Q: What does DFT-HSE06 give for Ba2Ca2Zn2AsPBi2 [Cm] (on the lattice of Ba2Ca2Cd2AsPBi2)?
A: The theoretical smallest direct gap is 0.713 eV.

Q: What does DFT-HSE06 give for orthorhombic Au2CdGeS4 [Pmn2_1] ((100) in-plane biaxial strain of +1.6%, no out-of-plane cell relaxation)?
A: The theoretical smallest direct gap is 2.366 eV.

In experiments on unstrained ScNbO4 (monoclinic wolframite-type, P2/c), the band gap is 4.8 eV (powder, UV-vis diffuse reflectance).
Q: What does DSH give for orthorhombic scandium niobate (ScNbO4) [Cmmm] (+0.8% [100] uniaxial strain)?
A: The theoretical smallest direct gap is 4.392 eV.

Q: What does r²SCAN0 give for orthorhombic RbNa2H3 [Immm]?
A: The theoretical smallest direct gap is 5.141 eV.

In experiments on MoTe2 (P63/mmc), the smallest direct gap is 1.06 eV (roughly, as the A exciton's energy, at an unstated temperature, by spectroscopic ellipsometry, on exfoliated multilayer flakes).
Q: What does DFT-HSE06 give for 2H-molybdenum ditelluride ((0001) in-plane biaxial strain of -3%, no out-of-plane cell relaxation)?
A: The theoretical smallest direct gap is 1.546 eV.

Task: estimate the DFT-r2SCAN result for CaLaCuAsP [Cm].
Answer: theoretical smallest direct gap 1.003 eV

Q: What does SCAN+rVV10 give for triclinic C12H10Cl2CdN2O4 [P-1]?
A: The theoretical smallest direct gap is 2.880 eV.

When Xe (Fm-3m) at ambient pressure is measured, the band gap is 9.28 eV (experimental value quoted from Haensel et al.).
Task: estimate the HSE06+D3 result for Xe [P63/mmc] (at 8 GPa).
Answer: theoretical smallest direct gap 7.975 eV

Q: What does DD-r²SCANH give for trigonal CsCdCoH6 [P312] (under 9 GPa)?
A: The theoretical smallest direct gap is 4.868 eV.

Task: estimate the mBEEF result for trigonal In2Al4P3As3 [P3m1] (using the Ga2Al4P3As3 cell parameters).
Answer: theoretical smallest direct gap 2.309 eV

Task: estimate the DFT-HSE06 result for rhombohedral CsCu2BiCl6 [R-3] (-3% [0001] uniaxial strain, lateral dimensions fixed).
Answer: theoretical smallest direct gap 3.580 eV

Q: What does HSE06+D3 give for monoclinic Sc2Sb2Se3Te3 [Pm] (under 2 GPa)?
A: The theoretical smallest direct gap is 0.682 eV.

Q: What does DFT-PBEsol give for monoclinic Mg2CdZnS4 [Cm] (under 1.5 GPa)?
A: The theoretical smallest direct gap is 2.108 eV.

Task: estimate the r²SCANh+SOC result for monoclinic dibromogermane (GeH2Br2) [C2/m] (using the GeH2Cl2 cell parameters).
Answer: theoretical smallest direct gap 3.428 eV

Task: estimate the DD-PBE0 result for ZnAl2O4 spinel [Fd-3m] (-2.25% uniaxial strain along [111]).
Answer: theoretical smallest direct gap 7.321 eV

Task: estimate the GW (G₀W₀@PBEsol) result for rhombohedral arsenic trichloride (AsCl3) [R-3].
Answer: theoretical smallest direct gap 6.383 eV